Simulation summary

Task: estimate the r2SCAN+rVV10, against HSE06's band edges result for a H interstitial defect in Ca2AsCl (space group R-3m).
Answer: depth of the donor charge transition level from the CBM 1.32 eV, energy of the defect's acceptor level (E_VBM = 0) 0.73 eV and depth of the defect's deepest level from the nearer band edge 0.73 eV

Q: What does PBE+D3(BJ) give for a two-dimensional crystal of ScSbSe2Te (space group R3m) (1 layer)?
A: The cleavage energy Ecl is 0.56 J m⁻².

Q: What does r2SCAN meta-GGA give for cubic VFeSb?
A: The G-modulus is 42.7 GPa and the E is 105 GPa.

Q: What does r2SCAN meta-GGA give for Li2CaC (space group R-3m)?
A: The formation enthalpy is 0.41 eV atom⁻¹.

Q: What does a learned potential, harmonic, on a structure that the potential relaxed and DFT didn't give for Bi3OTe2 (space group P-3m1)?
A: The MLIP-predicted lowest ω_opt(Γ) (< 0 if imaginary) is -104 cm^-1, the maximum phonon frequency at Γ from a machine-learned interatomic potential (no NAC) is 267 cm^-1, the lowest phonon frequency at cell-doubling wavevectors from a machine-learning potential (negative if imaginary) is -122 cm^-1, the largest imaginary phonon frequency from a machine-learning potential (given as negative, 0 if none) is -122 cm^-1 and the highest phonon frequency from a machine-learned interatomic potential is 267 cm^-1.

Q: What does r2SCAN meta-GGA give for TiTaCu2 (space group Pmmm)?
A: The volume per atom is 14.4 A^3/atom.

Q: What does r2SCAN+U give for Ba2FeGeO6 (space group R-3m)?
A: The mass density is 6.35 g/cm^3 and the energy above the lowest-energy combination of other phases is 29 meV atom⁻¹.

Q: What does PBE+D3 give for MgZnTe2 (space group P-4m2) (+0.5% biaxial strain in the (001) plane)?
A: The electron effective mass is 0.12 m_e.

Q: What does r2SCAN+rVV10 give for Fe2RuCl6 (space group P-1)?
A: The calculated minimum direct band gap is 0.72 eV.

Task: estimate the r2SCAN+rVV10 result for Rb2TiOCl4 (space group P4mm).
Answer: net magnetic moment μ 0.00 μB per atom

Task: estimate the r2SCAN meta-GGA result for Th2Al2B9 (space group I4/mmm).
Answer: volume per atom 11.8 A^3/atom

Task: estimate the DFT (PBEsol) result for CdVO3 (space group P4mm) (on the lattice of PbVO3) (remark: without LO-TO splitting).
Answer: maximum zone-center phonon frequency (no LO-TO splitting) 829 cm^-1

Q: What does PET-OMat-S+D3(BJ) (machine-learned potential) give for a two-dimensional crystal of LaOBiS2 (space group P4/nmm) (2 layers)?
A: The cleavage energy Ecl is 0.65 J m⁻².

Task: estimate the r2SCAN meta-GGA result for Pb2PoSe (space group R-3m).
Answer: clamped-ion dielectric permittivity ε(∞) 23.82, lowest optical phonon frequency ω_opt(Γ) -16 cm^-1, highest zone-centre phonon wavenumber with the longitudinal-optical (LO) correction 128 cm^-1, average Born effective charge of Pb 5.61 e and greatest of the three principal refractive indices 4.92

Task: estimate the DFT-LDA result for Mg9Te8S (space group R3m) (far pair).
Answer: calculated widest DOS gap near the Fermi level EF 2.094 eV and calculated ε(lowest unoccupied) − ε(highest occupied) 2.094 eV

Q: What does r2SCAN+rVV10 give for LiRaBr3 (space group Pm-3m)?
A: The mass density is 5.63 g/cm^3, the energy above the lowest-energy combination of other phases is 38 meV atom⁻¹ and the E_coh per atom is 3.71 eV atom⁻¹.

Task: estimate the DFT (PBEsol) result for tetragonal germania (at 4 GPa).
Answer: lattice constant a 4.395 Å, unit-cell parameter c 2.879 Å, mass density 6.250 g/cm^3, ⟨dNN⟩ 1.879 Å, minimum first-shell coordination distance d_min of O 1.879 Å and d_max from O to its first coordination shell 1.900 Å
Experiment gives GeO2 (P42/mnm) at ambient pressure a = 4.396 Å (298 K, X-ray powder diffraction). Experiment gives GeO2 (tetragonal, P42/mnm) at ambient pressure a density of 6.239 g/cm³ (298 K).

Task: estimate the DFT (PBEsol) result for Li (space group Im-3m) (+0.8% biaxial strain in the (001) plane).
Answer: volume per atom 20.2 A^3/atom
In the lab, unstrained Li (Im-3m) shows a volume of 21.61 Å³/atom (293 K, diffraction).

Q: What does PET-OMAD-S (machine-learned potential) give for Al6P5N (space group P31m)?
A: The bulk elastic modulus is 94 GPa.

Q: What does DFT (PBEsol) give for RbHClF (space group Cm)?
A: The calculated minimum direct band gap is 5.34 eV.

Task: estimate the r2SCAN+rVV10 result for W2O5Cl2 (space group C2/c).
Answer: mass density 5.43 g/cm^3, energy above the lowest-energy combination of other phases 10 meV atom⁻¹ and E_coh per atom 5.78 eV atom⁻¹

Task: estimate the r2SCAN meta-GGA result for B2 MgAu (space group Pm-3m) (-2.4% uniaxial strain along [001]).
Answer: bulk resistivity at room temperature 5.8 μΩ cm

Task: estimate the G0W0 from r2SCAN result for CsSb(CO3)F2 (space group P21).
Answer: smallest vertical quasi-particle gap at the G₀W₀ level with an r²SCAN reference 7.23 eV and direct QP gap minus fundamental QP gap (G_0W_0 from r2SCAN) 0.02 eV

Task: estimate the PET-MAD-S 1.6 (machine-learned potential) result for SrCa3Mg8 (space group P3m1).
Answer: bulk elastic modulus 28 GPa